DFT results

- Al3 Ga2 In1 Sb6 (P3m1, #156), external pressure of 2 GPa: r²SCAN (remark: without LO-TO splitting) highest zone-center phonon frequency 341 cm⁻¹
- Ge3 Sn1 Te4 (Pmn21, #31): r2SCAN+rVV10 (remark: has imaginary modes; without LO-TO splitting) highest zone-center phonon frequency 139 cm⁻¹
- zinc-blende ZnS (F-43m, #216), +1% axial strain in the [001] direction: r²SCAN (remark: without LO-TO splitting) highest zone-center phonon frequency 273 cm⁻¹ [measured: unstrained ZnS (F-43m): highest zone-centre phonon 278 cm⁻¹ (at 16 K, by Raman scattering)]
- Ba4 Mg1 Zn1 (P4/mmm, #123): r²SCAN (remark: without LO-TO splitting) highest zone-center phonon frequency 162 cm⁻¹
- Sn5S2Se2Te (R3m), -2.4% biaxial strain in the (10-10) plane: PET-OMat-S (machine-learned potential) (remark: without LO-TO splitting) highest zone-center phonon frequency 220 cm⁻¹
- Br1 F2 Rb1 (P63/mmc, #194), +2% (0001) biaxial strain, out-of-plane dimension fixed: LDA (remark: without LO-TO splitting) highest zone-center phonon frequency 520 cm⁻¹
- CsInO2 (R3m): r²SCAN (remark: without LO-TO splitting) highest zone-center phonon frequency 459 cm⁻¹
- Cs3 Po2 Se2 Ta1 (Fmm2, #42): HSE (remark: without LO-TO splitting) highest zone-center phonon frequency 287 cm⁻¹
- Al3 As3 Ga1 Sb1 (R3m, #160), -3.6% axial strain in the [1-100] direction: r²SCAN (remark: without LO-TO splitting) highest zone-center phonon frequency 375 cm⁻¹
- Ti2NbAl3 (Cmmm): HSE (remark: without LO-TO splitting) highest zone-center phonon frequency 325 cm⁻¹
- Br3 H1 Si1 (P63, #173): r2SCAN+D3(BJ) (remark: without LO-TO splitting) highest zone-center phonon frequency 2316 cm⁻¹
- YTi2N3 (P-3m1): MACE-MPA-0 (machine-learned potential) (remark: without LO-TO splitting) highest zone-center phonon frequency 537 cm⁻¹
- W2SO5 (P4mm): MACE-MPA-0 (machine-learned potential) (remark: doubtful: it relaxed to a cell whose proportions differ from the given one's by over 8%; without LO-TO splitting) highest zone-center phonon frequency 1001 cm⁻¹
- Mg1 Pb2 S5 Sn2 (Imm2, #44): MACE-MPA-0 (machine-learned potential) (remark: without LO-TO splitting) highest zone-center phonon frequency 270 cm⁻¹
- Ga2 In1 P3 (I-4m2, #119), +1.2% biaxial strain parallel to (001): PET-OMat-S (machine-learned potential) (remark: without LO-TO splitting) highest zone-center phonon frequency 339 cm⁻¹
- TaMn4Os (F-43m): HSE (remark: without LO-TO splitting) highest zone-center phonon frequency 379 cm⁻¹